Computed values

formula & experimental value & method & electric field gradient Vzz at Sr [×10²¹ V/m²] & EFG asymmetry parameter η at the Sr site & magnitude of the Sr quadrupole coupling constant [MHz] & maximum strontium nuclear quadrupole resonance (NQR) frequency [MHz] & electric field gradient Vzz at Zr [×10²¹ V/m²] & EFG asymmetry parameter η at the Zr site \\
\hline
tetragonal perovskite strontium zirconium trioxide & SrZrO3 (Pnma): field gradient asymmetry = 0.62 (for Sr, by nuclear magnetic resonance), quadrupole coupling = 31.2 MHz (for Sr, for ⁸⁷Sr, by nuclear magnetic resonance) & r²SCAN & -7.37 & 0.00 & 54.4 & 9.06 & -0.099 & 0.00 \\